DFT results

Calculations on tetragonal MgCd₂Hg₂Se₅ [I4̄m2, #119] (-0.8% biaxial strain parallel to (001)) with HSE06 yield a mean atomic volume of 28.5 Å³/atom.

Calculations on monoclinic Ti₄NbAl [P2₁/m, #11] with r2SCAN yield a mean atomic volume of 17.1 Å³/atom.

With r2SCAN, we obtain for orthorhombic ZnRh₃O₆ [Cmmm, #65] a mean atomic volume of 10.9 Å³/atom.

With r2SCAN, we obtain for BaSr12 [I4/m] a mean atomic volume of 58.1 Å³/atom.

Calculations on orthorhombic Be₈HfTi₃ [Fmmm, #69] with PBEsol yield a mean atomic volume of 11.6 Å³/atom.

With r2SCAN, we obtain for trigonal CaZrTeO₆ [P3̄1c, #163] a mean atomic volume of 13.7 Å³/atom.

Calculations on monoclinic Sr₂MgBr₆ [C2/m, #12] with PET-MAD-S 1.6+D3(BJ) (machine-learned potential) yield a mean atomic volume of 29.3 Å³/atom.

With r2SCAN, we obtain for monoclinic Y₂GaGe₆ [C2/m, #12] (NM calculation) a mean atomic volume of 20.4 Å³/atom.

Calculations on K4La3PuTe8 [R-3m] with r2SCAN+rVV10 yield a mean atomic volume of 37.9 Å³/atom.

Calculations on monoclinic Mn₅AuCl₁₂ [C2/m, #12] with r2SCAN+U+rVV10 yield a mean atomic volume of 23.0 Å³/atom.

Calculations on monoclinic Y₆GaS₅ [C2/m, #12] with r2SCAN yield a mean atomic volume of 22.0 Å³/atom.

With r2SCAN, we obtain for monoclinic LiCePu₂S₄ [P2/m, #10] a mean atomic volume of 22.7 Å³/atom.

Calculations on orthorhombic Zr₃NiSi₂ [Pnma, #62] with r2SCAN yield a mean atomic volume of 17.8 Å³/atom.

Calculations on trigonal GaAl₂P₂As [P3m1, #156] (+1% uniaxial deformation along [112̄0]) with rSCAN yield a mean atomic volume of 21.4 Å³/atom.

Calculations on tetragonal WO₃ [P4̄2₁m, #113] (-0.75% biaxial strain parallel to (100)) with TM yield a mean atomic volume of 13.8 Å³/atom. When unstrained WO3 (P21/c) is measured, the volume is 13.22 Å³/atom (diffraction).

With HSE06, we obtain for L21 MnRh₂Sb a mean atomic volume of 15.5 Å³/atom.

With r2SCAN+rVV10, we obtain for Na2TeO2F4 [P42/mnm] a mean atomic volume of 13.7 Å³/atom.

Calculations on cubic KLaHfTiO₆ [F4̄3m, #216] with PBEsol yield a mean atomic volume of 12.7 Å³/atom.

Calculations on orthorhombic V₃O₈ [Cmmm, #65] with r2SCAN yield a mean atomic volume of 11.8 Å³/atom. Experimentally, V3O8 (C2/m) has a volume of 12.51 Å³/atom (diffraction).

Calculations on rhombohedral In₄NP₂As [R3m, #160] (under 6 GPa) with TM yield a mean atomic volume of 21.8 Å³/atom.

Calculations on orthorhombic Zn₂GaPN₄ [Pmn2₁, #31] with PET-OMAD-S+D3(BJ) (machine-learned potential) yield a mean atomic volume of 10.4 Å³/atom.

Calculations on tetragonal Li₃Sr₂HgSb₄ [P4̄m2, #115] with r2SCAN+rVV10 yield a mean atomic volume of 25.2 Å³/atom.

Calculations on tetragonal In₂SeS [P4/nmm, #129] ((4,4) superlattice) with MACE-MPA-0 (machine-learned potential) yield a mean atomic volume of 24.6 Å³/atom.

Calculations on KPuSiSe4 [P-1] with r2SCAN+rVV10 yield a mean atomic volume of 28.0 Å³/atom.

Calculations on MnIr [Cmmm] with PBEsol (remark: not the ground state) yield a mean atomic volume of 12.4 Å³/atom. Experimentally, MnIr (P4/mmm) has a volume of 13.53 Å³/atom (diffraction).

With r2SCAN, we obtain for rhombohedral Pb₄SnSSe₄ [R3m, #160] a mean atomic volume of 28.5 Å³/atom.

With r2SCAN+rVV10, we obtain for monoclinic C₇H₆AgI₂NS [P2₁/c, #14] a mean atomic volume of 14.9 Å³/atom.

With MACE-MPA-0 (a learned potential that was trained on PBE), at its own relaxed structure and not DFT's, we obtain for α-SrSiO3 [C2/c] a mean atomic volume of 15.5 Å³/atom. In experiments on SrSiO3 (C2/c), the volume is 14.87 Å³/atom (293 K, diffraction).

With r2SCAN+U, we obtain for orthorhombic Fe₂TiO₅ [Cmc2₁, #36] a mean atomic volume of 11.4 Å³/atom. Measurements on Fe2TiO5 (C2/c) find a volume of 10.43 Å³/atom (diffraction).

Calculations on monoclinic CaZnAs [C2/m, #12] with r2SCAN yield a mean atomic volume of 21.0 Å³/atom.

Calculations on trigonal Ni₃RhPt₂ [P3m1, #156] with PBEsol yield a mean atomic volume of 12.8 Å³/atom.

Calculations on MnRhPtAl [F-43m] with PBEsol yield a mean atomic volume of 13.8 Å³/atom.